## MgMn2Se2Te (space group Imm2)
HSE06 results
remark: not the ground state
magnetic moment per atom: 1.67 Bohr magnetons per atom

## Fe2CoSi (space group F-43m), at the lattice parameters of Fe2CoGe
PBEsol results
magnetic moment per atom: 1.24 Bohr magnetons per atom
experimental value: unstrained Fe2CoSi (F-43m): saturation moment per atom 1.22 μB (polycrystal, 5 K, SQUID magnetometry at 5 T)

## Cu2Mn3GaO8 (space group P43212)
r2SCAN+rVV10 results
remark: the magnetic order is undecided
magnetic moment per atom: 0.00 Bohr magnetons per atom

## HfCrZn4 (space group F-43m)
r2SCAN results
magnetic moment per atom: 0.33 Bohr magnetons per atom